crystal & space group & case & functional & result & lab value \\
\hline
ordered inverse spinel magnesium orthostannate & P4$_{1}$22 & - & r²SCAN & max. EO coefficient r$_{ij}$ 0.04 pm/V; largest EO figure of merit n³r 0.21 pm/V; max. EO figure of merit n³r/ε$_{r}$ (ε$_{r}$ parallel to the field) 0.03 pm/V & - \\
C$_{23}$H$_{27}$BrO$_{4}$ & P1 & - & r2SCAN+rVV10 & stiffness matrix element C$_{44}$ 8.6 GPa; stiffness matrix element C$_{55}$ 4.9 GPa; stiffness matrix element C$_{66}$ 8.1 GPa; stiffness matrix element C$_{14}$ 3.0 GPa; stiffness matrix element C$_{15}$ 2.2 GPa; stiffness matrix element C$_{16}$ 3.3 GPa & - \\
Zr2TaSiC4 & P3m1 & - & MACE-MPA-0 (machine-learned potential) & bulk modulus K 158 GPa & - \\
Lu$_{3}$Y$_{13}$O$_{24}$ & C2 & - & r²SCAN & stiffness matrix element C$_{11}$ 246 GPa; stiffness matrix element C$_{12}$ 114 GPa; stiffness matrix element C$_{13}$ 94.6 GPa; stiffness matrix element C$_{22}$ 227 GPa; stiffness matrix element C$_{23}$ 114 GPa; stiffness matrix element C$_{33}$ 247 GPa & - \\
Y$_{3}$Pd$_{4}$Ga$_{2}$ & C2/m & - & r²SCAN & 450 nm reflectance 44 %; 550 nm reflectance 54 %; 633 nm reflectance 62 %; 650 nm reflectance 63 % & - \\
BaRu2O6 & P-31m & at 300 K & r²SCAN & third-order force as a percentage of the second-order force for classical thermal displacements 16; four-phonon percentage of the total scattering rate of heat-carrying phonons 8; percentage of κ$_{lat}$ carried by phonon coherences 4 & - \\
Ba3MgTa2O9 & P-3m1 & - & r2SCANh & V/N 13.6 Å3/atom & volume = 13.65 Å³/atom (diffraction) \\
NpSe$_{3}$ & P2$_{1}$/m & freestanding sheet, 2 layers & HSEsol & net magnetization 0.75 μB per atom & - \\